DFT results

Cs5H3Br2 (space group #12) was studied in r2SCAN+rVV10, where its calculated direct band gap equals 3.12 eV.
Within r2SCAN, Ca5Au2In (space group I4/mcm) is found to have a ⟨q_Bader⟩(Ca) of 1.31 e, a ⟨q_Bader⟩(Au) of -1.88 e and a ⟨q_Bader⟩(In) of -2.78 e.
Within HSE06 with spin–orbit coupling, ZrInAgS4 (space group #74) is found to have a S_undoped(900 K) of -292 μV/K.
Within r2SCAN+rVV10, SrBa3S4 (space group #123) is found to have a B/G of 1.71, a speed of longitudinal sound waves of 4.54 km/s, a shear sound velocity of 2.60 km/s, an average sound velocity of 2.89 km/s, a Debye temp. of 273 K and a κL,min of 0.54 W m⁻¹ K⁻¹.
Within r2SCAN, Pt3Pd3Rh2 (space group #71) is found to have an electric field gradient (EFG) Vzz at rhodium nuclei of -1.99 ×10²¹ V/m² and a Rh quadrupolar asymmetry parameter ηQ of 0.29.
Within r2SCAN, RhRuO4 (space group I41md) is found to have a Bader volume averaged over Rh sites of 10.9 Å³, a Bader volume averaged over Ru sites of 10.4 Å³ and a Bader volume averaged over O sites of 10.3 Å³.
Within r2SCAN+D3(BJ), SbSeI (space group P3m1) is found to have an average volume per atom of 32.8 Å^3/atom. Experiment gives SbSeI (Pnma) a volume of 31.15 Å³/atom (diffraction).
Bismuth-site vanadium in stibnite-type bismuth sulfide (Wyckoff position 4c at (0.01, 0.25, 0.17), growth conditions giving the defect its lowest formation energy) was studied in r2SCAN+rVV10 with HSE06 band edges, where its formation energy in the +2 charge state with the Fermi level at the valence band maximum equals -0.56 eV, its formation energy in the +1 charge state with the Fermi level at the valence band maximum equals 0.31 eV, its formation energy in the 0 charge state with the Fermi level at the valence band maximum equals 1.32 eV, its formation energy in the -1 charge state with the Fermi level at the valence band maximum equals 2.69 eV and its formation energy in the -2 charge state with the Fermi level at the valence band maximum equals 4.95 eV.
Within r2SCAN, Ag4Te (space group I4/m) is found to have an Ag 4d PDOS at EF (states/eV/Ag atom) of 0.017, a Te 5s PDOS at EF (states/eV/Te atom) of 0.018 and a Te 5p PDOS at EF (states/eV/Te atom) of 0.16.
Ag2LiSi (space group #225) was studied in AM05, where its lowest Γ-point phonon frequency excluding acoustic modes (imaginary reported as negative) equals 106.2 cm^-1.
Within r2SCAN, RhMoV14 (space group #123) (remark: metallic, and in good metals electrons carry most of the heat) is found to have a speed of longitudinal sound waves of 6.00 km/s, a shear sound velocity of 2.53 km/s, an average sound velocity of 2.86 km/s, a Debye temp. of 359 K and a κL,min of 1.1 W m⁻¹ K⁻¹.
Within r2SCAN+rVV10 with HSE06 band edges, the YCuS2(101)/Bi2Se3O10(100) interface is found to have a valence band offset Ev(film) − Ev(substrate) of 3.37 eV.
Within r2SCAN, Fe5Ge (space group #65) is found to have a lattice parameter a of 3.952 Å, a b-axis lattice constant of 11.75 Å, a c of 3.124 Å, a volumetric mass density of 8.058 g/cm^3 and an average nearest-neighbour interatomic distance of 2.493 Å.
Within r2SCAN, Pu2MnNa3S6 (space group #12) is found to have a minimum manganese–sulfur bond distance d_min of 2.67 Å, a minimum plutonium–sulfur bond distance d_min of 2.74 Å and a minimum sodium–sulfur bond distance d_min of 2.88 Å.
Within r2SCAN, FrF4 (space group #14) is found to have a ⟨q_Bader⟩(Fr) of 0.98 e and a ⟨q_Bader⟩(F) of -0.24 e.
CuBSSe (space group #9) (+1.6% equibiaxial strain in (100), other strain components zero) was studied in HSE06, where its average nearest-neighbour interatomic distance equals 2.080 Å, its minimum first-shell coordination distance d_min of Se equals 2.090 Å and its longest Se–neighbour distance in the first coordination sphere equals 2.095 Å.
M'-dysprosium tantalate was studied in r2SCAN, where its shear modulus of elasticity equals 78.7 GPa, its Young's modulus E equals 204 GPa, its Poisson's ratio σ equals 0.29, its volumetric mass density equals 9.24 g/cm^3, its modulus of hydrostatic compression equals 160 GPa and its universal anisotropic index equals 0.30. Experiment gives DyTaO4 (phase not stated) a Young's modulus of 135.45 GPa.
Neutral Nb_In in InRu3Nb2 (space group #123) (24-atom simulation cell, with respect to the elemental phases) was studied in PBEsol, where its E_form equals 0.55 eV.
La2Ni3RhGa4 (space group P-4m2) was studied in r2SCAN, where its elastic constant C11 equals 164 GPa, its elastic constant C12 equals 75.2 GPa, its elastic constant C13 equals 96.9 GPa, its elastic constant C33 equals 142 GPa, its elastic constant C44 equals 45.6 GPa and its elastic constant C66 equals 23.6 GPa.
C13H16ClNOS (space group #2) was studied in r2SCAN+rVV10, where its per-atom electron population of the occupied C(2p) states equals 2.8, its normalized first moment of the occupied C 2p projected density of states about the VBM equals -4.58 eV, its per-atom electron population of the occupied H(1s) states equals 0.7, its normalized first moment of the occupied H 1s projected density of states about the VBM equals -5.16 eV, its per-atom electron population of the occupied O(2p) states equals 4.8 and its normalized first moment of the occupied O 2p projected density of states about the VBM equals -3.18 eV.
AlHg2LiSe4 (space group #82) was studied in optB88-vdW, where its formation energy from the elements equals -0.76 eV per atom.
Within r2SCAN, PZT 75/25 (space group #8) is found to have a frequency of the strongest IR mode of 265 cm^-1, a highest infrared intensity among the vibrational modes of 2504 km/mol, a sum of IR intensities of 28512 km/mol and a maximum polar LO phonon wavenumber of 779 cm^-1.
Within r2SCAN with HSE06 band edges, Ce_Zn in ilmenite-type zinc metatitanate is found to have a (1+/2+) double donor level above the valence band of 2.93 eV, a (1+/2+) double donor level below the conduction band of 1.84 eV, a (0/1+) donor level above the valence band of 4.56 eV and a (0/1+) donor level below the conduction band of 0.21 eV.
Within r2SCAN shifted to the HSE06 gap, lanthanum copper oxysulfide (space group #129) is found to have a static refractive index n(0) of 2.47, a high-frequency dielectric constant of 6.09, a refractive index at 589 nm of 2.60, a long-wavelength birefringence of 0.105, a birefringence at a wavelength of 589 nm of 0.142 and a Vd of 14.
Within HSE06, neutral V_In (next to 1 Au, 1 Cu and 6 Sn) in Sn3InCuAu (space group #156) (36-atom host supercell) is found to have a D(E) averaged from about 0.4 eV below to about 0.4 eV above EF of 0.348 states/eV per atom.
CuLaAsP (space group #139) was studied in r2SCAN, where its electric field gradient (EFG) Vzz at phosphorus nuclei equals 0.23 ×10²¹ V/m² and its P quadrupolar asymmetry parameter ηQ equals 0.00.
Within r2SCAN, Ir4La2Ge3Sb (space group #115) is found to have a Bader volume averaged over La sites of 20.5 Å³, a Bader volume averaged over Ir sites of 22.5 Å³, a Bader volume averaged over Ge sites of 15.1 Å³ and a Bader volume averaged over Sb sites of 18.4 Å³.
Within r2SCAN, LaPt3Au2 (space group P6/mmm) is found to have a per-atom electron population of the occupied La(5d) states of 1.9, an occupied La 5d band center relative to the Fermi level of -3.68 eV, a per-atom electron population of the occupied La(4f) states of 0.2, an occupied La 4f band center relative to the Fermi level of -2.61 eV, a per-atom electron population of the occupied Pt(5d) states of 9.1 and an occupied Pt 5d band center relative to the Fermi level of -3.03 eV.
Within r2SCAN+rVV10, AgInSiSe4 (space group I-4) is found to have a formation energy relative to the convex hull of 0.0 meV atom⁻¹, a cohesive energy (E_coh) of 3.58 eV per atom and a volumetric mass density of 5.30 g/cm^3.
Ni4Sr3BaSi4 (space group #107) (P = 3 GPa) was studied in PBEsol (remark: without LO-TO splitting), where its top zone-centre optical mode equals 345 cm^-1.
Na2Sr7Al6F34 (space group C2/m) was studied in r2SCAN, where its elastic constant C46 equals -1.1 GPa.
Within r2SCAN, Sn4Ni15Cr (space group #123) is found to have a chromium site moment of 2.33 μ_B.